Computed values

* C<sub>8</sub>H<sub>7</sub>NO<sub>6</sub> (P2<sub>1</sub>/m): r2SCAN+rVV10 volume per atom 9.3 Å³ per atom; vs observed: volume 9.98 Å³/atom (293 K, diffraction)
* BaAg2SnSe4 (Ama2): r2SCAN+rVV10 principal EFG component V<sub>zz</sub> at the Sn site -6.05 ×10²¹ V/m², asymmetry parameter of the electric field gradient at Sn 0.34
* Sr<sub>2</sub>MgIn<sub>3</sub> intermetallic (Cm): r²SCAN average partial charge on strontium by Bader partitioning 1.32 e, average partial charge on magnesium by Bader partitioning 1.18 e, average partial charge on indium by Bader partitioning -1.27 e
* NH<sub>4</sub>NaSO<sub>4</sub>·2H<sub>2</sub>O (001) (P2<sub>1</sub>2<sub>1</sub>2<sub>1</sub>), terminated by Na over O, from the bulk band edges: HSE surface ionization potential 7.54 eV
* Zn<sub>2</sub>BeHgS<sub>2</sub>Se<sub>2</sub> (P2): evGW@r2SCAN calculated smallest direct gap 2.430 eV
* magnesium disulfate (MgS<sub>2</sub>O<sub>7</sub>) (P-1), self-trapped hole (STH): r²SCAN self-trapping energy E<sub>ST</sub> 1.07 eV, level position above the VBM 2.63 eV, lattice distortion energy 1.56 eV
* ZrAu<sub>2</sub>Zn intermetallic (Pmmn): r²SCAN Fermi-level DOS including spin-orbit effects 0.40 per eV per atom
* calcium scandium tantalum oxide (Ca<sub>2</sub>ScTaO<sub>6</sub>) (P2<sub>1</sub>/m): r²SCAN average atomic basin volume of calcium from Bader analysis 11.6 Å3, average atomic basin volume of scandium from Bader analysis 8.2 Å3, average atomic basin volume of tantalum from Bader analysis 8.9 Å3, average atomic basin volume of oxygen from Bader analysis 13.6 Å3
* ScTi<sub>2</sub>Ta intermetallic (P4/mmm): r²SCAN principal EFG component V<sub>zz</sub> at the Sc site -2.49 ×10²¹ V/m², asymmetry parameter of the electric field gradient at Sc 0.00, magnitude of e²qQ/h at the Sc site 13.2 MHz, highest Sc NQR frequency 2.84 MHz, principal EFG component V<sub>zz</sub> at the Ti site 1.91 ×10²¹ V/m², asymmetry parameter of the electric field gradient at Ti 0.00
* Ag2CdSnS4 (I-42m): r2SCAN and r2SCAN+rVV10 static dielectric constant ε<sub>0</sub> 9.8
* sodium palladium plutonium sulfide (NaPdPu<sub>2</sub>S<sub>4</sub>) (Cmcm): r²SCAN volume magnetization μ<sub>0M</sub> 0.58 T, spin polarization ratio at the Fermi level 91 %
* monolayer indium monoselenide stacked on monolayer gallium(II) sulfide: HSE06 with r2SCAN's spin-orbit shift calculated bandgap of the bottom layer 3.30 eV, calculated bandgap of the top layer 2.39 eV
* Y3Sc4AlN8 (P2): r²SCAN unit-cell parameter a 5.674 Å, cell length b 6.523 Å, c 5.681 Å
* barium iron scandium oxide (Ba<sub>3</sub>Fe<sub>2</sub>ScO<sub>8</sub>) (P2/c): r2SCAN+U per-atom electron population of the occupied Ba(5p) states 5.9, normalized first moment of the occupied Ba 5p projected density of states about E<sub>F</sub> -11.21 eV, per-atom electron population of the occupied Fe(3d) states 5.8, normalized first moment of the occupied Fe 3d projected density of states about E<sub>F</sub> -5.12 eV, per-atom electron population of the occupied Sc(3d) states 1.2, normalized first moment of the occupied Sc 3d projected density of states about E<sub>F</sub> -3.06 eV
* La3Ir4Si4 (Immm): r²SCAN elastic modulus c<sub>11</sub> 234 GPa, elastic modulus c<sub>12</sub> 115 GPa, elastic modulus c<sub>13</sub> 119 GPa, elastic modulus c<sub>22</sub> 200 GPa, elastic modulus c<sub>23</sub> 86.3 GPa, elastic modulus c<sub>33</sub> 239 GPa
* cadmium zinc lead arsenide (CdZnPb<sub>2</sub>As<sub>4</sub>) (I-4), same cell size and shape as CdZnPb<sub>2</sub>Sb<sub>4</sub>: MS0 electronic density of states near the Fermi level (within about 0.2 eV) 0.105 states/eV per atom
* Hf<sub>3</sub>CuGa<sub>3</sub> intermetallic (C2/m): r²SCAN volume per atom 17.4 Å³ per atom
* manganese vanadium oxide (Mn<sub>5</sub>V<sub>4</sub>O<sub>12</sub>) (C2/c): r2SCAN+U N<sub>v</sub> at 300 K 6.1e+20 cm⁻³, valence-band separation E<sub>v1</sub> − E<sub>v2</sub> within the VBM spin channel 0.00 eV, energy offset to the valence-band maximum of the other spin channel 0.05 eV
* lithium beryllium aluminum telluride (LiBe<sub>2</sub>AlTe<sub>4</sub>) (I-42m): r2SCAN+rVV10 per-atom electron population of the occupied Al(3p) states 1.8, per-atom electron population of the occupied Te(5s) states 1.6, VBM-referenced center of mass of the occupied Te 5s partial DOS -10.82 eV, per-atom electron population of the occupied Te(5p) states 4.4, VBM-referenced center of mass of the occupied Te 5p partial DOS -2.26 eV
* barium zinc ruthenium oxide (Ba<sub>6</sub>ZnRu<sub>2</sub>O<sub>12</sub>) (C2/m), T = 600 K: r²SCAN a-axis phonon thermal conductivity κ<sub>ph</sub> 1.9 W m-1 K-1, b-axis lattice thermal conductivity 2.1 W m-1 K-1, κ<sub>L</sub> along c 2.0 W m-1 K-1
* gallium arsenide (110)/orthorhombic barium titanate (010) stack: r2SCAN+rVV10 with HSE06 band edges barrier height for holes going from the film to the substrate 3.46 eV, barrier height for electrons going from the substrate to the film 1.25 eV
* Th3P4-type La<sub>3</sub>Te<sub>4</sub>: r²SCAN longitudinal sound speed c<sub>l</sub> 3.53 km s⁻¹, shear-wave speed 1.81 km s⁻¹, Debye temperature 188 K; vs observed: Debye temperature 205 K (calorimetric, low-temperature heat capacity)
* GeNF (Cmc21): r2SCAN+rVV10 and r2SCAN dominant Raman mode frequency 209 cm^-1, percentage share of the strongest Raman line in the spectrum's area 40, Raman efficiency dS/dΩ of the most intense line 150 ×10⁻⁹ per cm per sr, sum of the scattering efficiencies of all Raman lines 370 ×10⁻⁹ per cm per sr, isotropic average of the electronic dielectric tensor 3.37
* Sc<sub>2</sub>RhGa<sub>2</sub> intermetallic (C2/m): r²SCAN N(E<sub>F</sub>) 0.55 per eV per atom